compound	symmetry	case	theory	calculated bandgap [eV]	lab value
PbSrS2	P4/mmm	-	hybrid DFT (HSE06)	1.29	-
Y3C4Br2	C2/m	-	r²SCAN+rVV10	0.00	-
wurtzite InN	P63mc	-2.4% biaxial strain in the (0001) plane	HSE06+D3(BJ)	0.70	unstrained InN (P63mc): band gap 0.68 eV (300 K, direct)
ZnMg4CaP4	P3m1	-	hybrid DFT (HSE06)	1.65	-
SrSi2	P42/mmc	-	DFT (r2SCAN)	0.00	SrSi2 (SrSi2 type, P4332): band gap 0.04 eV (thermal gap from carrier density at 180-300 K, Hall carrier density)
LiReGa2	I4/mmm	-	DFT (r2SCAN)	0.00	-
TaTl3S4	R3c	-	hybrid DFT (HSE06)	3.52	TaTl3S4 (I-43m): band gap 2.6 eV
Na4Si5N8	Pba2	-	DFT (r2SCAN)	3.92	-
HCl	Cmc21	-	r²SCAN+D4	6.45	-
BaInAlSe4	I222	-	hybrid DFT (HSE06)	3.27	-
wurtzite CdSe	-	at p = 2 GPa	GLLB-SC	1.61	CdSe (hexagonal, P63mc) at ambient pressure: band gap 1.74 eV
ZnSO4	Pnma	-	DD-r²SCANH with spin-orbit coupling	8.48	-
RuNaO3	Pnma	-	r²SCAN+rVV10	0.32	-
Be2Sc	Fd-3m	-	DFT (PBE)	0.00	-
GeZrO4	Cmmm	-	r²SCAN+rVV10	1.92	-
Se	C2	-	DFT (PBE)	0.95	Se (trigonal): band gap 1.8 eV (300 K, direct)
LuHfO2N	P3m1	-	hybrid DFT (HSE06)	3.84	-
CdTl4Br6	Im-3m	-	G0W0 with spin-orbit coupling	4.11	-
CsIClF	R3m	-	DFT (r2SCAN)	2.90	-
NbBeCsO4	P63	-	DFT (r2SCAN)	5.20	-
WTiC2	P-6m2	-	DFT (PBEsol)	0.00	-
HgBaO2	Pnnm	-	hybrid DFT (HSE06)	3.97	-
PbLa3Te4	Pm-3m	-	DFT (LDA)	0.00	-
Cu2MoTi	P-6m2	-	DFT (PBE)	0.00	-
CuSbCl6	R3	-	hybrid DFT (HSE06)	1.56	-
ZnInPS	I212121	-	DFT (r2SCAN)	1.37	-
ilmenite AgSbO3	-	-	DD-r²SCANH with spin-orbit coupling	2.58	optical gap 2.5 eV (at room temperature, by spectroscopic ellipsometry, on a pressed pellet)
ZrLaSbO6	P312	-	hybrid DFT (HSE06)	5.08	-
Rb	Im-3m	biaxially strained by +0.8% in the (001) plane	DFT (PBEsol)	0.00	unstrained Rb (Im-3m): band gap 0 eV (a metal, no gap)
KBiTi2O6	R3	-	hybrid DFT (HSE06)	4.16	K0.5Bi0.5TiO3 (alloy, P4mm): optical gap 3.01 eV (ceramic, direct, (αhν)^2 plot, UV-visible Tauc plot)
rock salt SnAs	-	at p = 3 GPa	optB88-vdW	0.00	-
Rb2AgP	Cmcm	start: r²SCAN	GW (G₀W₀@r²SCAN)	2.09	-